DFT results

Calculations on OsCuTlBr6 in P312 with r²SCAN+rVV10 yield a formation energy of -0.37 eV/atom. Calculations on Mg4Ga2Al5 in P2/m with DFT (r2SCAN) yield an electric field gradient V_zz at Ga of 4.64 ×10²¹ V/m², an EFG asymmetry (Ga) of 0.13, a Ga quadrupolar coupling magnitude of 19.2 MHz and a highest ν_NQR(Ga) of 9.63 MHz. Calculations on Cu2NiTa in Pmmn with DFT (r2SCAN) yield a ⟨q_Bader⟩(Ta) of 1.31 e, a ⟨q_Bader⟩(Ni) of -0.60 e and a ⟨q_Bader⟩(Cu) of -0.36 e. Calculations on ScSr2TlO5 in Ima2 with DFT (r2SCAN) yield an E_hull of 0.0 meV/atom, a cohesive energy per atom of 5.32 eV/atom, a ρ of 6.05 g/cc and a formation energy with SOC of -2.661 eV/atom. With r²SCAN+U, we obtain for Mn2S3O12 in P21/c an E_hull of 0.0 meV/atom and a ρ of 3.22 g/cc. As measured, Mn2S3O12 (phase not stated) has a density of 3.24 g/cm³ (specific gravity). With r²SCAN+rVV10, we obtain for Ba5La3Te8 in R-3m a shear modulus of elasticity of 22.6 GPa, a Young's modulus (Y) of 57.4 GPa, a ν of 0.27, a ρ of 5.68 g/cc, a bulk modulus of elasticity of 41.7 GPa and a universal anisotropy index (5G_V/G_R + K_V/K_R − 6) of 2.5. Calculations on CaLuO4B in Pnma (evaluated at temperature T = 300 K) with DFT (r2SCAN) yield a cubic anharmonicity of the forces at classical thermal amplitudes as a percentage of the harmonic term of 14, a Γ_4ph as a percentage of Γ_total for heat-carrying phonons of 12 and a percentage contribution of tunneling to thermal conductivity of 13. With DFT (r2SCAN), we obtain for CsNa3Pa4O12 in Im-3 a computed band gap of 3.43 eV. With a dielectric-dependent hybrid+SOC, we obtain for the interface of Ag0.5K0.5TaO3 with SrZrO3 on PrScO3(001) a VBO (first layer relative to the second layer) of 0.665 eV, a computed band gap E_g of the first layer of 3.562 eV and a computed band gap E_g of the second layer of 5.876 eV. With DFT (r2SCAN), we obtain for the (111) surface plane of Mn5W8Ti2 in P42/mnm a γ_surf of 3.04 J m-2. Calculations on a-MgO–Al2O3–SiO2 (45 mol% MgO, 18.3 mol% Al2O3, 36.7 mol% SiO2) with r²SCAN+rVV10 (remark: a learned potential made the glass) yield a mass density of 2.84 g/cc. Calculations on Sr3OS2 in P-3m1 with DFT (r2SCAN) yield an E_hull of 103 meV/atom, a cohesive energy per atom of 4.89 eV/atom and a ρ of 4.00 g/cc. Calculations on Rb2Zn3Se4O12 in P21/c with DFT (PBE) yield a formation energy of -1.22 eV/atom. Calculations on ordered AlAs0.875Sb0.125 in P-4m2 with DFT (PBEsol) yield a lowest ω_opt(Γ) (< 0 if imaginary) of 72.53 cm^-1. With DFT (r2SCAN), we obtain for chalcopyrite AlAgSe2 (at a pressure of 0.5 GPa) a lowest ω_opt(Γ) (< 0 if imaginary) of 26.08 cm^-1, a ⟨ε_∞⟩ of 6.108 and a n_avg (long-wavelength limit, mean over directions) of 2.471. In experiments on AlAgSe2 (chalcopyrite, I-42d) at ambient pressure, the refractive index is 2.47. With DFT (r2SCAN), we obtain for AlAgTe2 in I-42d a cell volume per atom of 30.7 Å^3/atom. When it is measured, the volume is 29.31 Å³/atom (diffraction). With DFT (r2SCAN), we obtain for ordered Hg0.5Cd0.5Te in P-4m2 a valence band edge slope dE_v/dT at 300 K with fixed lattice parameters of 0.06 meV/K, a shift of the valence band top due to zero-point vibrations in a fixed cell of 13 meV and a valence band edge shift at 300 K (fixed lattice) of 14 meV. Calculations on BaB2C8 in Cc with hybrid DFT (HSE06) yield a computed smallest direct band-gap energy E_g,dir of 0.74 eV, a ρ of 2.89 g/cc and a formation energy with respect to competing phases of 9 meV/atom. With r²SCAN+rVV10, we obtain for PtS2(0001) with a PtSe2(0001) overlayer (remark: this method failed a lab check: work of separation) a work of interfacial separation of 0.37 J m-2. With DFT (r2SCAN), we obtain for NiZr2Si3 in Fmmm an electronic density of states at the Fermi level N(E_F) of 0.17 per eV per atom. With DFT (r2SCAN), we obtain for Ga2CoFe5 in Pbam a first-stage gravimetric S uptake capacity of 2.7 %. With DFT (r2SCAN), we obtain for NbAlSr4O8 in P21/c an occupation n_3p per Al atom of 0.7, an aluminum 3p band centre (filled states only, valence band top at zero) of -2.22 eV, an occupation n_4d per Nb atom of 2.6, a niobium 4d band centre (filled states only, valence band top at zero) of -3.52 eV, an occupation n_2p per O atom of 5.2 and an oxygen 2p band centre (filled states only, valence band top at zero) of -1.63 eV. With DFT (r2SCAN), we obtain for MnSc2Si3 in P63/mmc a ⟨q_Bader⟩(Sc) of 1.40 e, a ⟨q_Bader⟩(Mn) of -0.12 e and a ⟨q_Bader⟩(Si) of -0.89 e. Calculations on Sr2IrO8H8 in P21/c with r²SCAN shifted to the HSE06 gap yield a refractive index (589 nm, nearly ⊥ ab plane) of 1.81, a refractive index n_b at 589 nm of 1.84 and a refractive index at 589 nm in a direction 6° from the a axis of 1.96.